DFT-r2SCAN run on Ca2AuSb [Fm-3m] finished: volume = 26.3 Å³ per atom
DFT-PBE run on B2 CaCd [Pm3̄m] finished: volume = 28.3 Å³ per atom
DFT-PBEsol run on cubic TaV [Pm3̄m] finished: volume = 15.4 Å³ per atom
DFT-r2SCAN run on rock-salt hafnium(IV) carbide finished: volume = 12.5 Å³ per atom
DFT-r2SCAN run on monoclinic Tl₂BiF₇ [Cm] finished: volume = 17.0 Å³ per atom
DFT-r2SCAN run on monoclinic LaAgNb₄O₁₂ [P2/c] finished: volume = 13.5 Å³ per atom
DFT-PBEsol run on orthorhombic Sr₂HfTiO₆ [Amm2], uniaxial strain ∥ [010]: -1.5% finished: volume = 12.8 Å³ per atom
DFT (LDA) run on face-centered cubic metallic silver finished: volume = 16.0 Å³ per atom; vs measured: volume 17.05 Å³/atom (293 K, diffraction)